crystal & space group & lab value & theory & result \\
\hline
hexagonal intermetallic TbGa3 & P6_3/mmc & TbGa3 (Pm-3m): volume 19.67 Å³/atom (diffraction) & r2SCAN meta-GGA & volume per atom 19.2 Å³ per atom \\
trigonal GeSn6C & P3m1 & - & r2SCAN meta-GGA & min. optical phonon freq. at Γ (imag. as negative) 30.11 cm^-1 \\